Measured properties

By experiment, one obtains for Ni3Mn (Pm-3m, Z = 1, 295 K) a unit cell volume of 46.27 Å³.

By experiment, one obtains for Ba2Cu2Te2P2O13 (C2/c, 84 atoms per cell, 293 K, diffraction) a unit cell volume of 1158 Å³.

By experiment, one obtains for PdF4 (Fdd2, Z = 8, diffraction) a unit cell volume of 502.9 Å³.

By experiment, one obtains for BaAl2O4 (H2_8, P6322, 14 atoms per cell) a unit cell volume of 207.2 Å³.

Measurements on Ca3SnO (Pm-3m, 5 atoms per cell, single crystal, 295 K, single-crystal X-ray diffraction) yield a unit cell volume of 112.5 Å³.

By experiment, one obtains for GaTa4Se8 (cubic lacunar spinel, F-43m, Z = 4, polycrystal, 298 K, X-ray diffraction) a unit cell volume of 1120 Å³.

By experiment, one obtains for HgGa2S4 (defect chalcopyrite, I-4, Z = 2, 298 K) a unit cell volume of 310.2 Å³.

By experiment, one obtains for ZnAl2O4 (H1_1 (spinel type), Fd-3m, 56 atoms per cell, diffraction) a unit cell volume of 531.4 Å³.

Measurements on ZrFe4Si2 (tetragonal ZrFe4Si2-type, P42/mnm, Z = 2, powder x-ray diffraction) yield a unit cell volume of 183.6 Å³.

By experiment, one obtains for CaSi2 (tetragonal, I41/amd, Z = 4) a unit cell volume of 248 Å³.

Measurements on MnS (zincblende, F-43m, Z = 4) yield a unit cell volume of 176.7 Å³.

Measurements on CuSe (P63/mmc, 12 atoms per cell, powder, X-ray diffraction) yield a unit cell volume of 231.8 Å³.

By experiment, one obtains for ErInAu (P-62m, 9 atoms per cell, diffraction) a unit cell volume of 196.2 Å³.

By experiment, one obtains for Nb3Sn (A15, Pm-3n, Z = 2, 298 K, cubic, stoichiometric) a unit cell volume of 148.3 Å³.

Measurements on UCo2Si2 (ThCr2Si2 type, I4/mmm, Z = 2) yield a unit cell volume of 147.5 Å³.

By experiment, one obtains for GeSb4Te7 (trigonal layered 147 phase, P-3m1, Z = 1, single crystal, 300 K, powder XRD) a unit cell volume of 369.1 Å³.